At the PBEsol level, a (100) slab of Cu1 Fe1 Zr3 in C2/m (film 3.9 angstroms in thickness) shows a N(E) within ~0.2 eV of EF of 1.223 states/eV per atom.
According to LDA, Co1 Ge1 Si1 Ti1 in Pmn2₁ has a V/N of 13.0 Å³ per atom.
According to HISS+SOC, As4 Cd1 Ge1 In2 in I4̄2m has a me* of 0.05 m₀.
At the r2SCAN level, Ca2Rh5ZnSi2 in P4/mbm shows a density of states at the Fermi level of 0.35 per eV per atom.
At the r2SCAN level, Au1 Ge1 O5 Sc1 in P1̄ shows a net magnetization of 0.00 μ_B/atom.
At the r2SCAN level, Al2 Co1 Ir1 in Fm3̄m shows a C_abs/V of a small sphere in water (400–700 nm) of 18 μm²/μm³ and a C_abs/V of a small sphere in water (700–1350 nm) of 6.0 μm²/μm³.
As measured, Cu1 O4 Pr2 (I4/mmm) has a volume of 13.69 Å³/atom (diffraction). According to r2SCAN, Cu1 O4 Pr2 in Cmce has a V/N of 13.3 Å³ per atom.
At the r2SCAN level, CuInS2 in P3m1 shows an In quadrupolar coupling magnitude of 224 MHz and a highest-frequency In NQR line of 37.3 MHz.